formula  space group  functional  estimated FWHM of each of the two Ce³⁺ emission bands at room temperature [meV]
Lu2Si4CN6  P2_1/c, monoclinic  an estimate of Ce³⁺'s light (PBEsol ΔSCF and a learned potential's force constants)  227